DFT results

DFT (r2SCAN) predicts that Sc2MnAlC (space group P4/mmm) has an absolute value of the nuclear quadrupole coupling constant of manganese of 98.0 MHz, a highest NQR transition frequency for Mn of 29.4 MHz, a Vzz(Al) of -1.14 ×10²¹ V/m², an electric field gradient asymmetry η at the aluminum nucleus of 0.00, an absolute value of the nuclear quadrupole coupling constant of aluminum of 4.05 MHz and a highest NQR transition frequency for Al of 1.22 MHz.

r2SCAN+rVV10 predicts that RbBa2P5O15 (space group Pc) has a calculated bandgap of 6.0 eV.

DFT (r2SCAN) predicts that V2Te3 (space group P-1) has a calculated bandgap of 0.0 eV.

DFT (r2SCAN) gives MgPd2Al9 (space group I4_1/amd) an optical dielectric constant (real part, 633 nm) of -19 and a dielectric loss factor ε″ at 633 nm wavelength of 32.

r2SCAN+rVV10 predicts that C20H20N4 (space group P-1) has a hole effective mass mh* at 16° to the [1−10] axis of 13 m_0 and a hole effective mass mh* at 18° from [001] of 17 m_0.

r2SCAN+rVV10 predicts that GeSbTe glass (atomic ratio Ge:Sb:Te = 5:33:62) (remark: a learned potential made the glass) has a density of 5.796 g/cm^3, a modulus of elasticity of 21.688 GPa, an average coordination number Z of 2.620, an average distance between bonded atoms of 2.870 angstrom and a formation energy relative to the pure elements of 0.008 eV atom⁻¹.

DFT (r2SCAN) gives La2Ir4Ge3As (space group P-4m2) an ε2 at 0.5 eV excluding the intraband (Drude) term of 40, an ε2 at 0.75 eV excluding the intraband (Drude) term of 38, an ε2 at 1 eV excluding the intraband (Drude) term of 35, an ε2 at 1.25 eV excluding the intraband (Drude) term of 33, an ε2 at 1.5 eV excluding the intraband (Drude) term of 22 and an ε2 at 2 eV excluding the intraband (Drude) term of 15.

r2SCAN+rVV10 gives AgScTe2 (space group P3m1) a calculated bandgap of 0.7 eV.

PET-OMAD-S (machine-learned potential) predicts that Pd2MgCu3 (space group P4/mmm) has a lowest Γ-point phonon frequency excluding acoustic modes (imaginary reported as negative) of 100.2 cm⁻¹.

r2SCAN+rVV10 predicts that CsYbAlSe3 (space group Cmcm) has an average atomic basin volume of cesium from Bader analysis of 38.3 Å³, an average atomic basin volume of ytterbium from Bader analysis of 16.3 Å³, an average atomic basin volume of aluminum from Bader analysis of 6.6 Å³ and an average atomic basin volume of selenium from Bader analysis of 40.2 Å³.

DFT (PBEsol) predicts that arsenic trioxide (As2O3) (space group P31c) (P = 5 GPa) has an average volume per atom of 12 Å3/atom. Measurements on As2O3 (P21/c) at ambient pressure find a volume of 15.41 Å³/atom (diffraction).

hybrid DFT (HSE06) gives ordered Cd0.8Hg0.2S0.8Te0.2 (space group Imm2) ((001) in-plane biaxial strain of -1%) a maximum distance from S to its first-shell neighbors of 2.573 angstrom and an out-of-plane strain ε⊥ for the (001) orientation of 1.434 %.

DFT (r2SCAN) gives ZrCo6Zn6 (space group Immm) a total magnetic moment per atom of 0.7 μB/atom.

hybrid DFT (HSE06) predicts that WB2S4 (space group P-6m2) has a calculated bandgap of 2.5 eV.

DFT (r2SCAN) predicts that RhPTe (space group Pbca) has a number of 5p electrons per tellurium atom in filled states of 4.0 and an occupied Te 5p band centre relative to the VBM of -3.76 eV.

DFT (LDA) gives V6RuMo (space group P4/mmm) an average volume per atom of 13 Å3/atom.

DFT (r2SCAN) predicts that Sc2CuAl3 (space group R-3m) has a modulus of rigidity (G) of 72 GPa and a modulus of elasticity of 175 GPa.

DFT (r2SCAN) gives Ag2MnInS4 (space group I-4) a 16 component of the elastic stiffness tensor in Voigt notation of -0.6 GPa.

r2SCAN+SOC gives Sb2Se2S (space group R-3m) (remark: The undoped crystal's own electrons and holes change the coefficient by 10 μV/K or more up to 10¹⁸ per cm³ at 300 K, up to 10¹⁹ at 600 K and up to 10²⁰ at 900 K, and the second set's often at heavier doping and lower temperature too. Those values hang on the gap, and on giving electrons and holes the same relaxation time. r2SCAN usually makes a gap too narrow. HSE06 gives these bands a gap of 0.18 eV) a σaa/τ at zero doping and T = 300 K of 0.13 ×10¹⁸ per Ω m s, a σaa/τ at zero doping and T = 600 K of 0.70 ×10¹⁸ per Ω m s, a σaa/τ at zero doping and T = 900 K of 2.0 ×10¹⁸ per Ω m s, an intrinsic σ/τ along c at 600 K of 0.53 ×10¹⁸ per Ω m s and an intrinsic σ/τ along c at 900 K of 1.2 ×10¹⁸ per Ω m s.

HSE12 predicts that AcSCl (space group F-43m) (+1% (111) biaxial strain, out-of-plane dimension fixed) has a calculated bandgap of 5.1 eV.

r2SCAN+rVV10 predicts that C10H19Br2N3 (space group P2_1) has a calculated Eg (direct) of 3.32 eV.

DFT (r2SCAN) predicts that Ag2USb2S6 (space group C2/m) has an E above hull of 56 meV per atom, a cohesive energy of 3.72 eV atom⁻¹, a density of 5.54 g/cm^3 and an E_form (SOC) of -0.624 eV atom⁻¹.

DFT (PBEsol) gives Cu2MgGeO4 (space group P2/m) a density of 5.49 g/cm^3 and a formation energy with respect to competing phases of 24 meV per atom.

the study of a defect (r2SCAN+rVV10, against HSE06's band edges) gives interstitial H in NbS2Br2 (space group C2/m) a defect formation energy for a midgap Fermi level, minimized over the allowed atomic chemical potentials of 1.71 eV.

r2SCAN+rVV10 predicts that indium monotelluride (InTe) (space group R-3m) has a modulus of rigidity (G) of 13.3 GPa, a modulus of elasticity of 33.4 GPa, a Poisson's ratio (μ) of 0.26, a density of 5.60 g/cm^3, a bulk modulus of elasticity of 21.7 GPa and an elastic anisotropy index Aᵁ of 0.76. Experimentally, InTe (I4/mcm) has a bulk modulus of 28.7 GPa (high-pressure diffraction). Experimentally, InTe (tetragonal, I4/mcm) has a density of 6.29 g/cm³.

r2SCAN+rVV10 predicts that Sc2SnSe4 (space group C2/m) has a me* of 0.42 m_0.

r2SCAN+rVV10 gives Y3Se4 (space group C2/m) a ħω_p,a of 2.87 eV, an ωp,b of 3.77 eV, a c-axis plasma frequency of 2.90 eV and a highest Drude plasma frequency along any direction of 3.77 eV.

r2SCAN with HSE06 band edges predicts that a missing O atom in Ba2SrWO6 (space group R-3) (remark: further charges may be stable) has a PL FWHM (300 K, hole capture, initial charge +1) of 0.65 eV.

DFT (r2SCAN) predicts that the (010) surface of KMnF4 (space group P21/c) (3.8 Å film) has an E_surf of 0.4 J/m^2.

vdW-DF2 gives Ta2Au3 (space group P4/nmm) a calculated bandgap of 0.0 eV.

DFT (r2SCAN) predicts that CaFeOSe (space group Cmc21) has a Vzz(O) of 2.65 ×10²¹ V/m², an electric field gradient asymmetry η at the oxygen nucleus of 0.48, an absolute value of the nuclear quadrupole coupling constant of oxygen of 1.64 MHz, a highest NQR transition frequency for O of 0.472 MHz, a Vzz(Se) of -3.84 ×10²¹ V/m² and an electric field gradient asymmetry η at the selenium nucleus of 0.14.

r2SCAN+rVV10 predicts that AgPtTe4 (space group P2/m) has a modulus of rigidity (G) of 27.8 GPa, a modulus of elasticity of 70.5 GPa, a Poisson's ratio (μ) of 0.27, a density of 8.69 g/cm^3, a bulk modulus of elasticity of 48.3 GPa and an elastic anisotropy index Aᵁ of 1.3.